Computed values

r2SCAN meta-GGA gives AgGaGeSe$_4$ (I$\bar{4}$) (remark: without LO-TO splitting) an ω$_{max}$(Γ) of 274 cm-1. r²SCAN+rVV10 gives hafnium silicon selenide (P4/nmm) an average volume per atom of 18.1 Å³ per atom. Measurements on it find a volume of 18.27 Å³/atom (diffraction). DFT (PBEsol) predicts that rock-salt magnesium selenide (Fm$\bar{3}$m) (+5.4% shear strain between [110] and [001]) has a static ε$_r$ of 17.6. HSE06 hybrid DFT gives K2ZnO2 (Ibam) a formation energy of -1.32 eV/atom. DFT (PBE) predicts that B1 barium sulfide (+1.5% biaxial strain in the (111) plane, other dimensions held) has a conduction-band effective mass of 0.44 m0. PBE0@PBE predicts that ordered WS$_{0.75}$SeTe$_{0.25}$ (Cm) (+1.6% uniaxial strain along [010]) has a theoretical smallest valence-to-conduction band gap at the same k-point of 2.298 eV. r²SCAN, at 300 K with vibrations gives Mg$_2$Fe(CN)$_6$ (P$\bar{3}$1m) a V(300 K) from r2SCAN with phonon contributions of 13.25 Å³ per atom. r2SCAN meta-GGA gives Fe3Pt (P4/mbm) an average volume per atom of 13.1 Å³ per atom. In the lab, Fe3Pt (Pm-3m) shows a volume of 14.49 Å³/atom (diffraction). r2SCAN meta-GGA gives Ag$_2$HgI$_2$Br$_2$ (C2) a mass density of 5.61 g/cc, a ΔE vs. competing phases of 17 meV atom⁻¹ and an E$_{coh}$ of 2.03 eV/atom. HSE06 hybrid DFT predicts that 2H-CuScO2 (P63/mmc) has a magnetic moment per atom of 0.00 μ_B/atom. DFT-LDA predicts that Hf$_3$S$_5$Te (R3) has a conduction-band effective mass of 0.48 m0. HSE06 hybrid DFT predicts that cesium hexabromoniobate(V) (F$\bar{4}$3m) has a theoretical direct gap E$_g$^dir of 2.31 eV.